r²SCAN predicts that a-Si0.56B0.24Sr0.2O1.68 (remark: a learned potential made the glass) has a static dielectric constant of 5.815.
HSE06+SOC gives AlSiS in R-3m, #166 an undoped electrical conductivity over relaxation time at 900 K of 0.0015 ×10¹⁸ per Ω m s.
r2SCAN+D3(BJ) gives InTe2 in P63/mmc an atomic volume of 30.2 Å³ per atom.
r2SCAN+SOC predicts that HfZr2Ni4Sb4 in I-42m (remark: The undoped crystal's own electrons and holes change the coefficient by 10 μV/K or more up to 10¹⁸ per cm³ at 600 K and up to 10¹⁹ at 900 K, and the second set's often at heavier doping and lower temperature too. Those values, of which some even have their sign reversed, hang on the gap, and on giving electrons and holes the same relaxation time. HSE06 gives these bands a gap of 0.82 eV) has an undoped electrical conductivity over relaxation time at 600 K of 0.0099 ×10¹⁸ per Ω m s and an undoped electrical conductivity over relaxation time at 900 K of 0.21 ×10¹⁸ per Ω m s.
r²SCAN gives the (101) surface plane of FeRh2Sb in I4/mmm, #139 (outermost layer a half layer of Fe, subsurface Rh) an azimuthally averaged tensile surface stress of 0.1 N/m.
PET-MAD-S 1.6 (machine-learned potential) gives Hf2ZrRh in P4/mmm (+0.8% uniaxial strain along [110]) a lowest zone-center optical phonon frequency (negative if imaginary) of 82.76 cm^-1.
TM predicts that PbSi4O9 in P-6c2, #188 has a computed band-gap energy of 3.25 eV.
revTPSS gives 3C-SiC in F-43m, #216 (remark: without LO-TO splitting) a top zone-centre optical mode of 785 cm^-1. Experimentally, SiC (F-43m) has a highest zone-centre phonon of 797.5 cm⁻¹ (3C (zinc blende), 292 K, FTIR reflectance).